Simulation summary

crystal, space group, system, method, result, observed
MgCuAl2, Cmcm, -, r2SCAN, magnetic moment 0.00 μ_B/atom, -
Ba2AuTl, Fm-3m, -, r2SCAN, density 7.98 g cm⁻³; energy relative to competing phases 96 meV atom⁻¹; cohesive energy Ec 2.96 eV per atom; DOS at the Fermi level 0.77 per eV per atom, -
Li₄SCl₂, No. 166, -, r2SCAN, atomic volume 18.3 Å^3/atom, -
magnesium copper manganese oxide MgCuMn₄O₈, No. 216, -, PBEsol, formation energy -1.76 eV per atom, -
KMn₄Sb₂As, No. 123, -, PBE, density 5.12 g cm⁻³; energy relative to competing phases 111 meV atom⁻¹; cohesive energy Ec 3.19 eV per atom; DOS at the Fermi level 0.36 per eV per atom, -
Mg2BeSe3, Cmc21, -, r2SCAN, electronic part of the relative permittivity at the r²SCAN level 4.69, -
TbAlGeTe, P3m1, temperature: 300, PBEsol, "S (undoped, 300 K, both scattering models in agreement) 0 μV K⁻¹", -
manganese gallium boride Mn₃GaB, No. 221, "double counting: fixed, kelvin: 600", "PBEsol+DMFT at 600 K with a fixed double counting, paramagnetic", band gap of the paramagnetic state from DMFT 0.0 eV; largest screened local moment along one axis from paramagnetic DMFT 2.7 μB; largest instantaneous local magnetic moment along one axis from DMFT 3.09 μB, -
AlPO₄, No. 38, -, PBE, formation energy -2.28 eV per atom, "AlPO4 (phase not stated): formation enthalpy -1733.8 kJ/mol (single crystal, 298 K)"
AgP3, I-42d, -, r2SCAN, magnetic moment 0.00 μ_B/atom, -
body-centered cubic Ta, -, -, r2SCAN, atomic volume 18.1 Å^3/atom, volume 18.01 Å³/atom (diffraction)
potassium sodium hydride KNaH₂, No. 227, -, r²SCAN+rVV10, density 1.51 g cm⁻³; cohesive energy Ec 1.95 eV per atom, -
8H-SiC, -, "initial space group P63mc, form 1", GFN1-xTB (tight binding), atomic volume 11.3 Å^3/atom, "volume 10.34 Å³/atom (8-layer polytype, diffraction)"
α-NaOH, -, -, r²SCAN+rVV10, density 2.17 g cm⁻³; energy relative to competing phases 12 meV atom⁻¹; cohesive energy Ec 3.56 eV per atom, "density 2.03 g/cm³, cohesive energy 999.75 kJ/mol (enthalpy of atomisation at 298 K)"
antifluorite Be₂B, -, -, PBE+D3, "near-Fermi-level density of states (DOS, window half-width ≈ 0.2 eV) 0.239 states/eV per atom; average Fermi velocity 9.986 10⁵ m/s", -
Li4Cr2TcO7, P1, -, r²SCAN+rVV10, atomic volume 8.6 Å^3/atom, -